First-principles data

wurtzite ZnS [P6₃mc] by DFT (PBEsol) => D_calc 4.221 g/cc, average distance from each atom to its closest neighbor 2.317 angstrom, cell parameter a 3.778 angstrom, unit cell dimension c 6.202 angstrom, mean bond length between the S site and its 4 nearest neighbours 2.318 angstrom; vs experiment: density = 4.09 g/cm³ (wurtzite 2H, X-ray density), a = 3.82, c = 6.26 Å (wurtzite, 300 K)
tetragonal GaCuTi₂ [P4/mmm] by PET-OMAD-S (machine-learned potential) => K0 118 GPa
CrSe [P42/mmc] by r²SCAN+rVV10 => net magnetic moment μ 2.00 Bohr magnetons per atom
tetragonal AlSr₂SbO₆ [P4/mmm] by a calculation of effective masses (r²SCAN on HSE06's structure, without spin-orbit coupling) => average hole effective mass 1.39 m0, electron effective mass for density of states calculations 0.37 m0, minimum directional electron effective mass 0.37 m0, heaviest principal electron mass 0.41 m0, interband spacing to the next-higher band at the electron band edge 3.72 eV, DOS effective mass md* for holes 2.85 m0
monoclinic CoEr₂Ge₂ [C2/m] by DFT (r2SCAN) (remark: the crystal is unstable) => energy liberated on incorporation of O₂ 11.61 eV per molecule
orthorhombic FeMoP [Pnma] by DFT (r2SCAN) (remark: the magnetic order is undecided) => maximum local moment m_max 0.44 μ_B, volume magnetization μ0M 0.00 T, magnitude of the spin polarisation P at the Fermi energy 0.0 %, energy advantage of parallel spin alignment over the best alternative arrangement -4 meV per magnetic atom
tetragonal ZnFe₄B₄ [P4̄m2] by PBEsol, at 300 K with vibrations => mean atomic volume at T = 300 K from the PBEsol functional with lattice vibrations 8.49 Å³ per atom
monoclinic VCaF₅ [C2/c] by r²SCAN+U => calculated direct band gap 1.88 eV
tetragonal CuIr₄Mg₂SiB₂ [P4/mbm] by a learned potential, quasi-harmonic to first order, on a structure that the potential relaxed and DFT didn't => orientationally averaged coefficient of linear thermal expansion α at 300 K from a machine-learned interatomic potential 9.1 10⁻⁶/K, MLIP-predicted mean CLTE, 300 K to 1000 K 10.0 10⁻⁶/K, Grüneisen parameter γ at 300 K (MLIP) 2.07, αV KT (300 K, ML potential) 5.99 MPa/K, a-axis CTE at 300 K (MLIP) 9.3 10⁻⁶/K, coefficient of thermal expansion in the b direction at 300 K calculated with a machine learning interatomic potential 9.3 10⁻⁶/K
1T-ZrSe2 [P-3m1] by hybrid DFT (HSE06) => calculated direct band gap 1.86 eV; vs experiment: smallest direct gap = 1.61 eV
LiSrNiF6 [Cc] by r²SCAN+U => D_calc 3.79 g/cc, energy above the lowest-energy combination of other phases 14 meV atom⁻¹
monoclinic RhAgK₂Cl₆ [P2₁/c] by HSEsol => net magnetic moment μ 0.00 Bohr magnetons per atom
Ca2MgTe2I2 [R-3m] by HSE06+D3 => net magnetic moment μ 0.00 Bohr magnetons per atom
osarsite (OsAsS) by PET-OMAD-S (machine-learned potential) => K0 168 GPa
orthorhombic ordered Si₀.₅Ge₀.₂₅Sn₀.₂₅ [Pmm2], +2.25% (001) biaxial strain by DFT (r2SCAN) (remark: without LO-TO splitting) => top zone-centre optical mode 429 cm-1
trigonal Al₆Cu₂NiCo (112̄0) surface [P3m1], d_slab = 4.0 Å by DFT (LDA) => work function Φ 4.63 eV